Simulation summary

Formula  Space group  Case  Theory  Calculated direct band gap [eV]  observed
silver carbonate  P2<sub>1</sub>/m, #11  -  DFT-HSE06  2.804  -
HfPt2S6  C2/m  -  HSE12s  2.145  -
YAgTe<sub>2</sub>  P2/m, #10  -  DFT-HSE06  1.665  -
α-CF4  C2/c  at 4 GPa  MN12-SX  12.78  -
cubic magnesium peroxide  -  -3% (001) biaxial strain, out-of-plane dimension fixed  M11  12.57  MgO2 (Pa-3): optical gap 4.41 eV (nanostructure, UV-Vis absorption)
wolframite-type InVO4  P2/c  +1.5% biaxial strain in the (001) plane  DFT-HSE06  3.031  -
CdBeSSe  P3m1, #156  -  MS-B86bl  2.080  -
YSeH  P63/mmc  -  DFT-r2SCAN  2.337  -
Sr2AlTaO6  P4/mmm  started as P4/mmm (form 2)  RS-DDH  3.587  -
LiTaRuSi  F-43m  -  vdW-DF-cx  1.650  -
Ag<sub>2</sub>BiGaS<sub>4</sub>  I-4, #82  -  RS-DDH+SOC  1.910  -
In<sub>3</sub>Al<sub>3</sub>Sb<sub>5</sub>As  P3m1, #156  -  LAK  0.397  -
Ba<sub>3</sub>Sc<sub>4</sub>O<sub>9</sub>  R-3, #148  -  evGW@r²SCAN  5.900  -
InB<sub>3</sub>AsPSb<sub>2</sub>  I2<sub>1</sub>2<sub>1</sub>2<sub>1</sub>, #24  -  DFT-HSE06  0.595  -
CsNa2SbO4  I-42m  -  DFT-HSE06  4.265  -
ordered CdSe<sub>0.2</sub>Te<sub>0.8</sub> (100)  I-4m2, #119  4.5-Å-thick slab  HSE03  2.355  bulk CdSe0.2Te0.8 (alloy, F-43m): band gap 1.43 eV (photoluminescence)